Computed values

Compound, Symmetry, System, Theory, Bulk modulus B [GPa], measured
La6As5F, C2/m, -, r²SCAN+rVV10, 66, -
cubic ZrRhCo4, #216, -, PBEsol, 220, -
PbFCl-type lanthanum fluoride selenide, #129, -, r2SCAN, 88, -
Cd4SnTe5, Immm, -, PET-OMAD-S (machine-learned potential), 50, -
tetragonal Ti5NbBi2, #139, -, r2SCAN, 114, -
orthorhombic Mg3Zr2In3, #47, -, r2SCAN, 76, -
trigonal ZnH2CdO2Cl2, #156, -, LDA, 57, -
orthorhombic V11Al, #71, -, r2SCAN, 142, -
DyPdZn, P-62m, -, r2SCAN, 98, -
trigonal YFePdAs2, #156, -, r2SCAN, 97, -
Fe4Pd5Pt4, I4/m, -, r2SCAN, 204, -
Co3Si4, C2/m, -, r2SCAN, 172, -
HfPtAg, I4mm, -, HISS, 163, -
BiIn2Te3, P-3m1, -, r²SCAN+rVV10, 43, -
YNi2Si2, I4/mmm, -, PET-OMAD-S (machine-learned potential), 138, -
monoclinic TiTaVO6, #7, -, r²SCAN+U, 217, -
tetragonal titanium diantimonide (TiSb2), #140, -, r2SCAN, 94, "bulk modulus 91 GPa (CuAl2-type, resonant ultrasound spectroscopy)"
orthorhombic EuZn, #62, in the EuAg lattice, PBEsol, 27, -
tetragonal Zn2OSe, #122, -, r2SCAN, 98, -
triclinic Ca4ZrTi3Ge4O20, #2, -, r2SCAN, 116, -
monoclinic BaGaThN3, #15, -, r²SCAN+rVV10, 116, -
tetragonal FeCo3Ga4, #123, -, r2SCAN, 160, -
hexagonal SrCa2F6, #174, -, r²SCAN+rVV10, 97, -
M-type gadolinium tantalate, -, -, r2SCAN, 158, -